Computed values

Q: What does r2SCAN give for a random alloy of B0.969In0.031P in F-43m?
A: The cell volume per atom is 12 Å³ per atom.

Q: What does optB86b-vdW give for trigonal RaMg₂Sb₂ in P-3m1?
A: The cell volume per atom is 33 Å³ per atom.

Q: What does LDA give for tetragonal NiCuSn₄ in P4/mmm?
A: The cell volume per atom is 20 Å³ per atom.

Task: estimate the r2SCAN result for cubic Li₂PtH₆ in Fm-3m ((001)-plane biaxial strain: +3.6%).
Answer: cell volume per atom 9 Å³ per atom

Task: estimate the r2SCAN result for orthorhombic Sc₂InGaN₄ in Ima2 (pressure: 7.5 GPa).
Answer: cell volume per atom 13 Å³ per atom

Q: What does r²SCAN+rVV10 give for gamma-chlorpropamide (C₁₀H₁₃ClN₂O₃S)?
A: The cell volume per atom is 10 Å³ per atom.

Q: What does r²SCAN+rVV10 give for RbSe3S in P-1?
A: The cell volume per atom is 32 Å³ per atom.

Task: estimate the PBEsol result for Ba2SnPbO6 in C2/m (-1% uniaxial strain along [100]).
Answer: cell volume per atom 15 Å³ per atom

Task: estimate the r²SCAN+U result for VP2O6 in C2/c.
Answer: cell volume per atom 12 Å³ per atom

Q: What does r²SCAN+D3(BJ) give for rhombohedral Cu₂WCl₆ in R3?
A: The cell volume per atom is 21 Å³ per atom.

Q: What does r²SCAN+rVV10 give for monoclinic CsNaTl₂I₄ in P2/m?
A: The cell volume per atom is 44 Å³ per atom.

Task: estimate the r²SCAN+rVV10 result for orthorhombic Cs₃ScBi₂ in Ibam.
Answer: cell volume per atom 49 Å³ per atom

Task: estimate the PET-OMat-S+D3(BJ) (machine-learned potential) result for triclinic In₂GaAlSb₂As₂ in P1.
Answer: cell volume per atom 28 Å³ per atom

Q: What does r2SCAN give for NiIr2Zn5 in I4/mmm?
A: The cell volume per atom is 13 Å³ per atom.

Q: What does r2SCAN give for orthorhombic ScNiZn in Cmcm?
A: The cell volume per atom is 15 Å³ per atom.

Task: estimate the r²SCAN+rVV10 result for orthorhombic RbCuCdS₂ in Cmme.
Answer: cell volume per atom 25 Å³ per atom

Task: estimate the r2SCAN result for cubic VFe₃ in Pm-3n (remark: doubtful).
Answer: cell volume per atom 12 Å³ per atom

Task: estimate the r2SCAN result for monoclinic Rb₂MgI₄ in P2₁/m.
Answer: cell volume per atom 47 Å³ per atom

Task: estimate the r²SCAN+rVV10 result for monoclinic SrGeBr₄ in C2.
Answer: cell volume per atom 33 Å³ per atom

Task: estimate the r2SCAN result for Ba2SiO4 in Fddd.
Answer: cell volume per atom 17 Å³ per atom
In the lab, Ba2SiO4 (Pnma) shows a volume of 15.84 Å³/atom (diffraction).

Q: What does r2SCAN give for Er2ReB6 in Pbam?
A: The cell volume per atom is 11 Å³ per atom.

Q: What does r2SCAN give for orthorhombic GdOs₂CP in Cmcm?
A: The cell volume per atom is 15 Å³ per atom.

Q: What does r2SCAN give for rhombohedral BaAu₅ in R32?
A: The cell volume per atom is 23 Å³ per atom.
In the lab, BaAu5 (P6/mmm) shows a volume of 21.23 Å³/atom (diffraction).

Q: What does PBEsol give for rhombohedral Ca₄HgSn₂ in R-3m?
A: The cell volume per atom is 30 Å³ per atom.